First-principles data

Calculations on Mo₇V₅ (space group C2/m) with r2SCAN meta-GGA (remark: metallic, and in good metals electrons carry most of the heat) yield a ratio of bulk modulus to shear modulus of 2.70, a longitudinal acoustic velocity of 6.40 km/s, a transverse wave speed cT of 3.19 km/s, an average sound velocity of 3.58 km/s, a Debye characteristic temperature of 436 K and a lower limit of lattice thermal conductivity of 1.2 W/m-K. With the study of adsorption in HSE06 (starting from r2SCAN's structures), we obtain for a (001)-oriented Ti₄HfN₄ surface (space group I4/m) an E_ads(H) from HSE06 of -0.485 eV. When Mo2InKO8 (Pnma) is measured, the volume is 15.81 Å³/atom (diffraction). Calculations on Mo₂InKO₈ (space group P-3m1) with PET-OMat-S (machine-learned potential) yield a V/N of 18.7 Å³ per atom. Calculations on Cd₂P₃Cl (space group C2/c) (T = 300 K) with r2SCAN meta-GGA yield a median MFP of heat-carrying phonons of 27 nm, a median speed of heat-carrying phonons of 1.9 km/s and a median heat-carrier lifetime of 13 ps. Calculations on K3NaTl2Cl6 (space group C2/m) with r2SCAN + SOC yield a spin splitting of the valence band of 0.00 meV, a valence-band spin-splitting strength αv of 0.00 eV Å, a conduction-band spin splitting of 0.00 meV and a spin-splitting coefficient αCB of 0.00 eV Å. Calculations on the (10-1) surface of Ti3SnO8 (space group P2) with r2SCAN meta-GGA yield an E_surf of 1.36 J m⁻². Calculations on the W(110)–Pd₂Si(10−11) interface with r2SCAN+rVV10 yield an interface separation energy of 3.86 J m⁻², a min(W_sep, 2γ_metal) of 3.86 J m⁻², a contact angle of 91 degrees and an interface distance d_int of 1.95 Å. With r2SCAN meta-GGA, we obtain for Pd₃SrP₂ (space group C2/m) a Sr 4d projected DOS at the Fermi level (states/eV per Sr atom) of 0.30, a Pd 4d projected DOS at the Fermi level (states/eV per Pd atom) of 0.35 and a P 3p projected DOS at the Fermi level (states/eV per P atom) of 0.48.